Simulation summary

We ran r²SCAN+rVV10 on orthorhombic NaAgPbBr₄ (Imma) and found that its u_rms(Pb) along a at 298 K is 0.232 Å, its rms displacement of Pb along the b axis at 298 K is 0.172 Å, its rms displacement of Pb along c at 298 K is 0.197 Å, its u_rms(Br) along a at 298 K is 0.200 Å, its rms displacement of Br along the b axis at 298 K is 0.200 Å and its rms displacement of Br along c at 298 K is 0.204 Å.

We ran r²SCAN+rVV10 on monoclinic C₂₂H₂₇Cl₂NSn (C2) and found that its tin 5p occupation number per atom is 1.5, its occupied Sn 5p band center relative to the valence band maximum is -1.99 eV, its carbon 2p occupation number per atom is 3.0, its occupied C 2p band center relative to the valence band maximum is -3.92 eV, its chlorine 3p occupation number per atom is 5.6 and its occupied Cl 3p band center relative to the valence band maximum is -0.85 eV.

We ran PBEsol on orthorhombic Ru₄Cu₃Ag₂ (Imm2) (at 4 GPa) and found that its DOS near E_F (about ±0.2 eV) is 0.910 states/eV per atom.

We ran r2SCAN on MgZr2Pd9 (P4/mmm) and found that its worst-axis resistivity scaling figure of merit ρ_0 × λ is 36.0 ×10⁻¹⁶ Ω m².

When the (111) surface of BaSr7Ti4Tc4O24 (P4/mmm) is calculated with r2SCAN (remark: may be polar), the surface energy is 1.59 J m⁻².

When triclinic MgV₆O₅F₁₉ (P1) is calculated with r²SCAN+U+rVV10, the magnesium electric field gradient (V_zz) is 0.78 ×10²¹ V/m², the electric field gradient asymmetry η at the magnesium nucleus is 0.93, the magnitude of the Mg quadrupole coupling constant is 3.75 MHz and the highest-frequency Mg NQR line is 1.00 MHz.

When rhombohedral BaV(SO₄)₂ (R-3) is calculated with r²SCAN+U, the C15 is 3.8 GPa.

We ran DD-RSH-CAM on Mg incorporated on the Si sublattice in 3C-silicon carbide (remark: further charges may be stable) and found that its E(+/0) - E_VBM is 0.65 eV, its E_CBM - E(+/0) is 1.81 eV, its E(0/−) - E_VBM is 1.08 eV, its E_CBM - E(0/−) is 1.38 eV, its E(−/2−) - E_VBM is 1.48 eV and its E_CBM - E(−/2−) is 0.98 eV.

We ran r2SCAN on the (100) cubic Laves phase YCo₂ surface (Fd-3m) (terminated by half a layer of Co over Y) and found that its on-site magnetic moment μ of the outermost Co atoms is 1.78 Bohr magnetons and its on-site magnetic moment μ of the outermost Y atoms is 0.30 Bohr magnetons.

We ran r²SCAN with HSE06's shift on amorphous In72Zn16Sn12 oxide (remark: a learned potential made the glass) and found that its index of refraction (n) for 633 nm light is 2.146.

When cubic RbUO₃ (Pm-3m) is calculated with r²SCAN+U, the average volume per atom is 16.3 Å³ per atom. In the lab, it shows a volume of 16.15 Å³/atom (diffraction).

We ran a dielectric-dependent hybrid with spin–orbit coupling on KTaO3/K0.5Na0.5Ta0.25Sb0.75O3 on SrTiO3(001) (remark: this method failed a lab check: barrier for electrons) and found that its band offset CBM(K₀.₅Na₀.₅Ta₀.₂₅Sb₀.₇₅O₃) − CBM(KTaO₃) is -0.299 eV.

We ran r2SCAN on monoclinic Al₁₀Si₂O₁₉ (Pm) and found that its C46 is 6.2 GPa.

When LiSr2Al(CN2)4 (C2/c) is calculated with r2SCAN, the electron polaron coupling constant α is 4.61, the polaron binding energy E_pol (electron) is 183 meV, the electron-polaron mass m_pol is 3.4 mₑ, the Fröhlich coupling constant α for holes is 7.50 and the effective longitudinal optical phonon frequency is 36 meV.

When orthorhombic Ti₆O₂N (Pnnm) is calculated with r2SCAN, the C44 is 137 GPa, the C55 is 115 GPa and the C66 is 127 GPa.

We ran LDA on BiSbO4 (I41/a) and found that its direction-averaged hole mass m_h (harmonic mean) is 1.374 mₑ.

We ran r2SCAN on orthorhombic BaAuSn₂ (Cmcm) and found that its worst-axis resistivity scaling figure of merit ρ_0 × λ is 62.3 ×10⁻¹⁶ Ω m².

We ran r2SCAN on rhombohedral ScAlCO (R-3m) (at 600 K) and found that its lattice thermal conductivity (κ_l) along [100] is 8.2 W/m·K, its lattice thermal conductivity κ_l in the b direction is 8.2 W/m·K and its lattice thermal conductivity along [001] is 7.6 W/m·K.

When monoclinic Ag₂HgGeTe₂Se₂ (C2) is calculated with r²SCAN+rVV10, the ρ_calc is 6.50 g/cm^3, the signed distance to the hull of all other phases (positive above) is 36 meV atom⁻¹ and the cohesion energy is 2.84 eV/atom.

We ran r²SCAN with HSE06 band edges on an IrO₂/CdSe(0001) stack (remark: this method failed a lab check: a barrier's change between two contacts on one III–V crystal; this method failed a lab check: a barrier's change between two nitrides or other such compounds on Si or Ge) and found that its n-type Schottky barrier is 0.17 eV and its p-type Schottky barrier is 1.24 eV.

When orthorhombic BaHgS₂ (Pmc2₁) is calculated with DEVSIM, from AMSET on HSE06's bands, the on-state drain current per unit width of the n-channel device is 497 μA/μm.

When Ba2Au5Zn5 (Amm2) is calculated with r2SCAN, the L* is 82, the CIE 1976 a* coordinate is 0.00, the b* (CIELAB color) is 6 and the CIELAB chroma C* is 6.

We ran HSE06 on the (011) triclinic C₅H₁₀N₇NaO₂ surface (P-1) (terminated by H (out of NaC₃H₂N) over H (out of CH₂), H (out of HN), CO (out of CNO), N, H, N (out of CNO), N (out of HN), CH (out of CH₂), NaC₃HN (out of NaC₃H₂N) and HN, from the bulk band edges) and found that its E_vac − E_VBM is 7.62 eV.

We ran r²SCAN with HSE06 band edges on interstitial O in Na2Ta4O11 (R-3c) (in the growth that favours it most) (remark: further charges may be stable) and found that its defect formation enthalpy with the Fermi energy at midgap is 1.93 eV.